Calculated properties

[r2SCAN with spin–orbit coupling] Pt3Ba4O9 [P1, #1]: r²SCAN energy gap with spin-orbit interaction = 1.93 eV
[DFT-r2SCAN] MgCu2SiSe4 [I-42m, #121]: Si–Se nearest-neighbor distance = 2.30 angstrom, Cu–Se nearest-neighbor distance = 2.41 angstrom, Mg–Se nearest-neighbor distance = 2.59 angstrom
[r2SCAN+rVV10] Be2CON2 [P6_3cm, #185]: density ρ = 2.79 g/cm³, energy relative to the most stable decomposition products = 16 meV/atom, atomisation energy per atom = 6.08 eV atom⁻¹
[PET-OMat-S (machine-learned potential)] wurtzite CdSe: volume per atom = 29.9 Å^3/atom; vs experimental value: volume = 28.05 Å³/atom (diffraction)
[r2SCAN+rVV10] C8H10Cl2O2Ru [P-1, #2]: ∂Eg/∂p = 11.1 meV/GPa, theoretical hydrostatic deformation potential of the gap (dE_g/dlnV) = -0.17 eV, theoretical aV (lowest direct gap) = -0.17 eV, bulk modulus (K) = 15.6 GPa
[r2SCAN+rVV10 shifted to the HSE06 gap] CuTlF2 [P2_1/m, #11]: direct optical absorption onset E_onset at 1 μm⁻¹ = 3.47 eV, theoretical E_onset − Eg = 0.16 eV, direct optical absorption onset E_onset at 10 μm⁻¹ = 3.76 eV, absorption coefficient at 589 nm from direct transitions = 0.00 per μm, photovoltaic efficiency limit of a 0.5 μm film from direct optical transitions = 1.3 %
[DFT-r2SCAN] Hf4CTe5 [C2/m, #12]: ρλ along the worst axis = 89.1 ×10⁻¹⁶ Ω m²
[RPBE] Mg2Pd [Fd-3m], (111) surface: DFT-RPBE adsorption energy E_ads of O = -1.33 eV
[DFT-r2SCAN] SrPdZnGa [R3m]: fraction of daylight transmitted by a 10-nm-thick film = 48 %, spectral width of the hyperbolic regime = 0.12 eV, mean imaginary part of the interband dielectric function from 800 to 2500 nm = 31
[DFT-r2SCAN] VRu2 [Immm]: volume per atom = 13.5 Å^3/atom
[r2SCAN+rVV10] B2S2O9 [C2]: mean net atomic charge of B from Bader analysis = 2.46 e, mean net atomic charge of S from Bader analysis = 4.07 e, mean net atomic charge of O from Bader analysis = -1.45 e
[MACE-MPA-0 (machine-learned potential)] TaZr3C2 [C2/m, #12]: Debye temperature from elastic constants = 305.4 K
[DFT-r2SCAN] γ-LiIO3: Fröhlich coupling constant α for electrons = 2.96, stabilisation energy of the electron polaron = 182 meV, electron polaron effective mass = 2.6 m_e, hole Fröhlich parameter αh = 5.16, polaron binding energy Ep (holes) = 329 meV, average energy of the polar longitudinal-optic modes = 59 meV
[DFT-PBEsol] Sn2Cd2Rb3Cs [Pm, #6], neutral vacancy on the rubidium sublattice (V_Rb) (site 1 of 3), 32-atom supercell (remark: doubtful: the moment doesn't fit the electron count, so bands are partly filled on this k-mesh): total spin magnetic moment of the cell = 0.741 μB, highest spin moment of any atom = 0.062 μB
[r2SCAN+rVV10] Ce2BaSi2S8 [Cc, #9]: saturation magnetic polarisation Js = 0.072 T
[r2SCAN+rVV10] CmAs [Fm-3m, #225]: shear elastic modulus = 52.4 GPa, Young's modulus of elasticity = 128 GPa, Poisson's coefficient ν = 0.22, density ρ = 10.4 g/cm³, bulk modulus (K) = 77.0 GPa, universal anisotropy index A^U = 0.88